As measured, Mg0.5Zn0.5O (alloy, P63mc) has a band gap of 4.5 eV (film). With GW (G0W0@PBEsol), we obtain for ordered Mg0.5Zn0.5O in P-6m2 (uniaxial [1-100] strain of +2%) a computed smallest direct gap of 3.748 eV.
With PBE+D3(BJ), we obtain for Ca2CdSnCl8 in P4mm a computed smallest direct gap of 2.387 eV.
As measured, unstrained CaCd2P2 (P-3m1) has a band gap of 1.58 eV (powder, photoluminescence). With PBE0@PBE, we obtain for CaCd2P2 in P-3m1 ((0001) plane strained biaxially by -1.2%) a computed smallest direct gap of 2.355 eV.
With DFT (PBEsol), we obtain for the ordered Hf0.5Zr0.5O2 (010) surface in Pmmn (5.4 Å thick layer) a computed smallest direct gap of 2.534 eV.
With GW (G0W0@LDA), we obtain for LiH in Fm-3m (at 20 GPa) a computed smallest direct gap of 4.165 eV.
Measurements on bulk CsI (Pm-3m) find a band gap of 6.2 eV. With rSCAN, we obtain for the CsCl-type CsI (110) surface (15.9 Å thick layer) a computed smallest direct gap of 4.107 eV.
Measurements on In0.5Al0.5N (alloy, wurtzite, P63mc) find an optical gap of 2.56 eV (film, sputtered on sapphire, degenerate n-type 10^20-10^21 cm-3, Burstein-Moss shifted). With HSEsol, we obtain for ordered In0.5Al0.5N in P3m1 a computed smallest direct gap of 1.697 eV.
Calculations on antifluorite Li2Se (uniaxial [111] strain of -2%) with GW (G0W0@PBE) yield a computed smallest direct gap of 5.063 eV.
With hybrid DFT (HSE06), we obtain for Y3ScIn2N6 in Pmmm (+3% biaxial strain in the (001) plane) a computed smallest direct gap of 1.056 eV.
When MgGeN2 (Pna21) is measured, the band gap is 4.28 eV (film, optical transmittance). Calculations on MgGeN2 in P3m1 with hybrid DFT (HSE06) yield a computed smallest direct gap of 1.450 eV.
Calculations on MgCdTe2 in R3m with DFT (PBEsol) yield a computed smallest direct gap of 1.276 eV.
Experimentally, unstrained BaS (NaCl type, Fm-3m) has a smallest direct gap of 3.94 eV (single crystal, 2 K, direct gap at X point). Calculations on rock salt BaS (+1.5% biaxial (111) strain at constant perpendicular cell length) with GW (G0W0@PBE) yield a computed smallest direct gap of 3.652 eV.
With GW (G0W0@PBE), we obtain for LiC in Immm ((010) plane strained biaxially by +2%) a computed smallest direct gap of 5.574 eV.
With HSE06@PBE, we obtain for antifluorite Li2Te (3 GPa) a computed smallest direct gap of 4.436 eV.
Calculations on Y2MgP2Br2 in R3m with DFT (PBE) yield a computed smallest direct gap of 1.319 eV.
With DFT (PBE), we obtain for ordered Ge0.5Si0.5O2 in Cmmm a computed smallest direct gap of 3.400 eV.
As measured, Bi2S3 (Pnma) has a smallest direct gap of 1.7 eV (electrodeposited film). With r²SCAN+D3(BJ), we obtain for a freestanding sheet of Bi2S3 in R-3m (number of layers: 1) a computed smallest direct gap of 1.781 eV.
When Ag2O (Pn-3m) at ambient pressure is measured, the band gap is 1.4 eV. Calculations on cuprite-type Ag2O (12 GPa) with r²SCANh yield a computed smallest direct gap of 1.179 eV.
With GW (G0W0@PBE), we obtain for HfGeSi2O8 in C2/m a computed smallest direct gap of 5.429 eV.
Calculations on YScInN3 in P3m1 with WC yield a computed smallest direct gap of 1.983 eV.
As measured, MgSe (zincblende, F-43m) has a band gap of 4.0 eV. Calculations on B1 MgSe with GW (G0W0@LDA) yield a computed smallest direct gap of 3.580 eV.
Calculations on CdZn5O6 in Cm with PBE0@PBE yield a computed smallest direct gap of 2.741 eV.
With GW (G0W0@PBE), we obtain for rock salt CaTe in Fm-3m ((001) plane strained biaxially by +2%) a computed smallest direct gap of 3.981 eV.
With PBE0, we obtain for Sc2AlN3 in I4/mmm (ε = +4.5% along [001], all other strain components zero) a computed smallest direct gap of 2.309 eV.
With r²SCAN+D3(BJ), we obtain for a freestanding sheet of BiSbSeTe2 (two monolayers in the same orientation, tellurium above antimony) a computed smallest direct gap of 0.787 eV.
Measurements on Rb2SnCl6 (Fm-3m) at ambient pressure find an optical gap of 4.42 eV (powder, diffuse reflectance). With HSE06@PBE, we obtain for vacancy-ordered double perovskite Rb2SnCl6 (1 GPa) a computed smallest direct gap of 3.781 eV.
Experiment gives GaN (P63mc) a band gap of 3.34 eV. With HSE06+D3(BJ), we obtain for wurtzite GaN in P6_3mc a computed smallest direct gap of 2.977 eV.
Calculations on RbO3Br in R3m (+1% biaxial strain in the (0001) plane, other dimensions held) with HSE06@PBE yield a computed smallest direct gap of 5.334 eV.
Calculations on a freestanding sheet of Sn2GeS6 with DFT (PBEsol) yield a computed smallest direct gap of 1.436 eV.
With DFT (PBE), we obtain for Sc3GaO6 in R3 (on the lattice of In3GaO6) a computed smallest direct gap of 3.869 eV.
Calculations on ordered Ga0.5Al0.5Sb in P-4m2 with GW (G0W0@PBE) yield a computed smallest direct gap of 1.159 eV.
In experiments on BN (hexagonal (layered), P63/mmc), the smallest direct gap is 6.42 eV (film, 300 K, photocurrent excitation spectroscopy). With GW (G0W0@PBE), we obtain for wurtzite BN a computed smallest direct gap of 10.25 eV.